Task: estimate the HSE06+SOC result for conduction-band electrons in AsInS (P2_1/m, No. 11).
Answer: Seebeck coefficient S at T = 900 K and doping concentration 1e+21 cm⁻³ -112 uV/K

Q: What does DFT-LDA give for FScSe (P6_3/mmc, No. 194)?
A: The formation enthalpy is -2.69 eV per atom.

Task: estimate the SOGGA11 result for Ga2MnReSi2 (Imma, No. 74).
Answer: m_e* 0.89 m₀

Q: What does r2SCAN meta-GGA give for Lu6O12W (R-3, No. 148)?
A: The O rms vibrational amplitude per axis at 0 K is 5.5 pm, the O rms vibrational amplitude per axis at 300 K is 8.0 pm, the Lu rms vibrational amplitude per axis at 0 K is 3.0 pm, the Lu rms vibrational amplitude per axis at 300 K is 6.8 pm, the W rms vibrational amplitude per axis at 0 K is 2.6 pm and the W rms vibrational amplitude per axis at 300 K is 5.6 pm.

Task: estimate the strained cells' stresses (r2SCAN+rVV10) result for BiCuTe2 (Pnma, No. 62) (temperature: 600, carriers: electrons, doping: 19).
Answer: longitudinal (P-wave) modulus fed into AMSET 67 GPa

Q: What does r2SCAN+SOC give for indium sulfide (In2S3) (Imm2, No. 44)?
A: The Seebeck coefficient S of the undoped material at 900 K is -487 uV/K.

Task: estimate the r2SCAN with HSE06 band edges result for O_{i} in O5TaV (P2_1/c, No. 14) (in the growth that favours it most).
Answer: defect formation energy at the valence band maximum (q = +2) 0.34 eV, defect formation energy at the valence band maximum (q = +1) 0.95 eV, defect formation energy at the valence band maximum (q = 0) 2.51 eV, defect formation energy at the valence band maximum (q = -1) 5.26 eV and defect formation energy at the valence band maximum (q = -2) 6.67 eV

Task: estimate the PET-OMat-S+D3(BJ) (machine-learned potential) result for BeS5Se3Zn7 (P3m1, No. 156).
Answer: bulk modulus 72 GPa

Q: What does r2SCAN meta-GGA give for Au2La4Pd5 (P2/m, No. 10)?
A: The n(Au 5d) per atom summed over filled states is 9.6 and the centroid of the occupied Au 5d PDOS (E_F = 0) is -4.95 eV.

Task: estimate the r2SCAN, for the best-conducting or the mean polarisation result for BiSbTh (P4/nmm, No. 129) (remark: above a zero of ε1 at 1.59 eV that is too damped to count).
Answer: lowest plasmon energy ħω_p (highest-conductivity or averaged polarization) 15.16 eV

Q: What does r2SCAN+D3 give for rhodium silicide (RhSi) (P2_1/c, No. 14)?
A: The average volume per atom is 12.9 A^3/atom.
In experiments on it, the volume is 13.04 Å³/atom (diffraction).

Task: estimate the r2SCAN+rVV10 result for platinum(111) deposited on zinc(0001).
Answer: work of interfacial separation 3.16 J/m², minimum atom–atom distance between film and substrate 2.47 Å and Φ(Pt) − Φ(Zn) 1.63 eV